DFT results

Within PBEsol, B11 TiAg (P4/nmm) is found to have an elastic Debye temperature of 314.3 K. Within r2SCAN, trigonal RuAgPt₂ (P3m1) is found to have an elastic Debye temperature of 272.9 K. trigonal TaNbSi (P3m1) was studied in PBEsol, where its elastic Debye temperature equals 262.1 K. Within PBE, rhombohedral ordered AlAs₀.₅P₀.₅ (R-3m) is found to have an elastic Debye temperature of 466.1 K. Within PBEsol, tetragonal PbTiO₃ (P4mm) (at 8 GPa) is found to have an elastic Debye temperature of 448.6 K. In experiments on PbTiO3 (P4mm) at ambient pressure, the Debye temperature is 337 K (polycrystal, calorimetric, specific heat). tetragonal Cs₂SnBr₂Cl₄ (I4/mmm) was studied in PBEsol, where its elastic Debye temperature equals 130.9 K. defect chalcopyrite HgGa2Te4 (I-4) was studied in PBEsol, where its elastic Debye temperature equals 174.0 K. AlN (at 1.5 GPa) was studied in PBEsol, where its elastic Debye temperature equals 915.8 K. As measured, AlN (P63mc) at ambient pressure has a Debye temperature of 1150 K (298 K).